Calculated properties

Crystal; Space group; System; Theory; Result; observed
La2PdH2O2; I4/mmm; -; r²SCAN; net magnetization 0.0 μB per atom; -
InCuS2; No. 156; -; GGA-PBEsol; lowest optical-branch frequency at the BZ center (negative for an imaginary mode) 71.26 cm⁻¹; -
CaH2S2; No. 164; -; r²SCAN; calculated VBM–CBM gap 3.9 eV; -
Cu3PaTe4; P-43m; -; r²SCAN+rVV10; atomic volume 28 Å3/atom; -
MoTe2O7; No. 31; -; r²SCAN+D4; calculated VBM–CBM gap 3.1 eV; -
CrMoO4; No. 1; -; r²SCAN+U; atomic volume 11 Å3/atom; -
Cd2SSe; No. 115; ε_[001] = +1%, uniaxial; GGA-PBEsol; atomic volume 27 Å3/atom; -
TiNbC; No. 156; -; GGA-PBEsol; atomic volume 13 Å3/atom; -
FeNiAl2; No. 225; double counting: fixed, kelvin: 600; PBEsol+DMFT at 600 K with a fixed double counting, paramagnetic; "paramagnetic DMFT band gap 0.0 eV; mass enhancement m*/m from DFT+DMFT 1.8; Sommerfeld coefficient γ per formula unit from DMFT 10.6 mJ/(mol K²); largest dynamically screened local magnetic moment along a single axis in the paramagnetic phase (DMFT) 0.5 Bohr magnetons; largest single-axis instantaneous local moment from dynamical mean-field theory 1.68 Bohr magnetons"; -
KGeSiH; No. 11; -; r²SCAN; net magnetization 0.0 μB per atom; -
antiperovskite copper palladium nitride; -; -; PBEsol, at 300 K with vibrations; PBEsol volume at room temperature including vibrational effects 11.30 Å3/atom; -
Na2SnAs2; Pna21; -; r²SCAN+rVV10; net magnetization 0.0 μB per atom; -
Cu3SbSe4; I-42m; -; r²SCAN+rVV10; E_f -0.2 eV atom⁻¹; formation enthalpy -178.6 kJ/mol (298 K, EMF)
NaCaP; No. 129; -; r²SCAN; calculated VBM–CBM gap 1.8 eV; -
lithium yttrium double molybdate (LiYMo2O8); No. 82; -; r²SCAN; atomic volume 12 Å3/atom; LiYMo2O8 (P-1): volume 13.00 Å³/atom (diffraction)
CsBiBr6; No. 148; -; r²SCAN+rVV10; E_f -0.8 eV atom⁻¹; -
Sc3O3(OH)2F; No. 31; -; r²SCAN; net magnetization 0.0 μB per atom; -
TiZrNTe2; No. 160; isolated sheet, 3-layer slab; PBE+D3(BJ); cleaving energy 0.6 J/m^2; -
NaAlSiS4; No. 82; -; r²SCAN; "highest piezoelectric coupling k² for thickness-longitudinal vibration 3.6 %; largest e_33 over all crystal orientations 0.33 C m⁻²; largest thin-film transverse piezoelectric coefficient e31,f 0.63 C m⁻²; maximum piezoelectric energy-harvesting FOM (e31,f)²/(ε_0ε_r) 6.0 GPa; hydrostatic piezoelectric coefficient d_h 0.0 pC/N; max. thickness-shear k² 16.2 %"; -
Ho2CuSn2Sb2; No. 38; spin-restricted; r²SCAN+rVV10; "ρ_calc 8.46 g/cm3; density of states at the Fermi level 0.307 per eV per atom"; -
β-silver orthovanadate; -; -; r²SCAN+rVV10; "ρ_calc 6.11 g/cm3; energy above the lowest-energy combination of other phases 46 meV atom⁻¹; cohesive energy of the solid 4.46 eV atom⁻¹"; -
K2NbO3(OH); Cm; -; r²SCAN; "ρ_calc 3.63 g/cm3; energy above the lowest-energy combination of other phases 5 meV atom⁻¹; cohesive energy of the solid 5.00 eV atom⁻¹"; -
Ca5Si2N6; C2/m; -; r²SCAN; ε_∞ (r2SCAN) 4.78; -
MoSeTe; P-3m1; sheet, 3 layers; PET-MAD-S 1.6+D3(BJ) (machine-learned potential); cleaving energy 0.5 J/m^2; -
Tl2MgZnH6; No. 225; +2.4% (110) biaxial strain; GW (G0W0@PBE); calculated VBM–CBM gap 1.6 eV; -
CuFe2O3; No. 160; -; r²SCAN+U; atomic volume 11 Å3/atom; -
CsCl-type LiHg; Pm-3m; -; LAK; E_f -0.2 eV atom⁻¹; formation enthalpy -87 kJ/mol (291 K, thermochemical data quoted from Bichowsky and Rossini)
WB2O6; No. 8; gap: HSE06, wavelength: 589, thickness: 500; r²SCAN with independent particles and HSE06's gap; "polarization anisotropy of the absorption onset 0.31 eV; α(589 nm) 0.00 per μm; ion-clamped dielectric constant within the independent-particle approximation (IPA) 3.09; Abbe no. 25.1"; -
aluminum trifluoride (AlF3); No. 191; -; r²SCAN+rVV10; "ρ_calc 2.79 g/cm3; energy above the lowest-energy combination of other phases 22 meV atom⁻¹; cohesive energy of the solid 5.49 eV atom⁻¹"; "AlF3 (R-3c): cohesive energy 2067.5 kJ/mol (298.15 K, enthalpy of atomisation at 298 K); AlF3 (trigonal, R-3c): density 3.1 g/cm³"
Na2BrCl5; C2/m; -; DD-r²SCANH with spin-orbit coupling; calculated VBM–CBM gap 4.3 eV; -
ZrCoP; No. 216; -; GGA-PBEsol; compression modulus 184 GPa; -
LiF; P63/mmc; -; r²SCAN; atomic volume 9 Å3/atom; LiF (Fm-3m): volume 8.17 Å³/atom (diffraction)